Calculated properties

## Cu2SiO4 in I-42d, tetragonal, -0.8% biaxial strain in the (001) plane
GGA-PBEsol results
volume: 11.1 Å³/atom

## rhombohedral GeTe, +2% uniaxial strain along [11-20]
PET-OMAD-S (machine-learned potential) results
volume: 26.2 Å³/atom
experimental value: unstrained GeTe (Fm-3m): volume 27.27 Å³/atom (diffraction)

## SrNiLiGa in R3m, rhombohedral
HSE results
volume: 21.0 Å³/atom

## Zr8Fe3Ge in P422, tetragonal
r2SCAN+rVV10 results
volume: 19.2 Å³/atom

## K2Na2Nd4Nb2O13 in C2/c
r²SCAN results
volume: 15.4 Å³/atom
experimental value: volume 15.31 Å³/atom (294 K, diffraction)

## CdSnSSe in Pmm2, at 2 GPa
rVV10 results
volume: 24.2 Å³/atom

## CsCl-type PdIn
r2SCAN+D4 results
volume: 17.3 Å³/atom

## HfNBr in Pmmn, orthorhombic
r²SCAN results
volume: 22.0 Å³/atom
experimental value: volume 21.12 Å³/atom (diffraction)